Computed values

Cu2MgSnS4 in I-42m by DD-r2SCANH with spin-orbit coupling -> minimum direct energy gap less the fundamental gap with the dielectric-dependent hybrid DD-r²SCANH 0.00 eV
CaGaGeH in P3m1 by PET-OMAD-S (machine-learned potential) -> Voigt–Reuss–Hill shear modulus 33.38 GPa, VRH Young's modulus 83.04 GPa, C11 130.9 GPa, C12 46.55 GPa, C13 27.08 GPa, C33 62.83 GPa
tetragonal PbZnS₂ (lead zinc sulfide) in P4̄m2, lattice parameters set to CdZnS₂ values by PBEsol (remark: doubtful: the gap is so narrow that the bands may be crossed or inverted) -> computed minimum direct energy gap 1.435 eV
tetragonal germanium ditelluride in I4̄2d by r2SCAN+rVV10 -> E_f 0.0 eV/atom
tetragonal Rb₄MnF₆ (rubidium manganese fluoride) in P4/mmm by r2SCAN+U -> average volume per atom 20 Å³/atom
TiCu2Ga in Fm-3m by PET-OMAD-S (machine-learned potential) -> average volume per atom 13 Å³/atom
orthorhombic zirconium nitride fluoride in Pmmn by r²SCAN -> magnetization M 0.0 μB/atom
orthorhombic ScTh₂SiN₅ in Imma by r²SCAN -> magnetization M 0.0 μB/atom
trigonal gallium selenide in P3̄m1 by a fit to the RPA's screening (on r2SCAN's bands) -> inverse screening length 1.20 Å⁻¹
trigonal TaWMoN₃ (tantalum tungsten molybdenum nitride) in P3m1 by PBEsol -> product of resistivity and electron mean free path in the ab plane 7.641 10⁻¹⁶ Ω m², ρ × λ parallel to the c axis 10.16 10⁻¹⁶ Ω m², ν_VRH 0.288, longitudinal wave velocity of the polycrystalline aggregate 6.769 km s⁻¹, polycrystalline transverse sound velocity 3.693 km s⁻¹, θD from elastic constants 565.2 K
tetragonal intermetallic AgAu₂ in I4/mmm, wavelength: 633, thickness: 10 by r²SCAN -> b* (yellowness/blueness) 37, CIELAB chroma 37, solar absorptance of a flat surface 18 %, luminous transmittance in daylight (10 nm film) 64 %, width of the photon-energy interval showing hyperbolic behaviour 0.00 eV, absolute reflectance anisotropy between polarizations at 633 nm 6 points
zinc-blende CdTe in F-43m by PBEsol -> incompressibility 41 GPa; vs measured: bulk modulus 44.5 GPa (zincblende)
trigonal TaInN₂ (tantalum indium nitride) in P3m1 by PBEsol -> lowest ω_opt(Γ) (< 0 if imaginary) 65.77 cm^-1
orthorhombic YSBr in Pmmn by a calculation of effective masses (r2SCAN on HSE06+D3's structure, without spin-orbit coupling) -> mean hole effective mass mh* 0.59 mₑ, DOS effective mass of electrons mde 1.07 mₑ, lightest principal electron mass 0.52 mₑ, effective electron mass mn* in the direction of largest mass 2.16 mₑ, interband spacing to the next-higher band at the electron band edge 0.43 eV, m*_DOS,h 1.28 mₑ
cubic intermetallic GdCu₄In in F4̄3m by PBE -> average volume per atom 16 Å³/atom
tetragonal SnPb₃O₄ (tin lead oxide) in I4mm, freestanding sheet, layer count 1 by r2SCAN+rVV10 -> cleaving energy 0.4 J m-2
tetragonal HfPt₅Si (hafnium platinum silicide) in P4/mmm by PBEsol -> crystallographic density Dx 17.99 g/cc, total density of states (TDOS) at EF 0.15 per eV per atom
RaPbHf2S6 in R3 by r2SCAN+rVV10 -> crystallographic density Dx 6.69 g/cc, decomposition energy ΔEd (compound minus competing phases) 46 meV atom⁻¹, cohesive energy of the solid 5.37 eV/atom
orthorhombic CuAuS (copper gold sulfide) in Cmcm by HSE06 -> computed energy gap 0.7 eV
antifluorite rubidium telluride by PBE+D3(BJ) (remark: doubtful) -> reciprocal of the direction-averaged inverse hole effective mass 2.250 mₑ
B1 barium sulfide by PBEsol -> average volume per atom 32 Å³/atom; vs measured: volume 32.58 Å³/atom (diffraction)
rock salt zirconium carbide in Fm3̄m, pressure: 3 GPa by r²SCAN -> DOS within ~0.2 eV of EF 0.133 states/eV per atom
hcp lead by r²SCAN -> DOS within ~0.2 eV of EF 0.532 states/eV per atom
rhombohedral Ba₂TiO₃(TeO₃) in R3m by r²SCAN -> E_f -2.6 eV/atom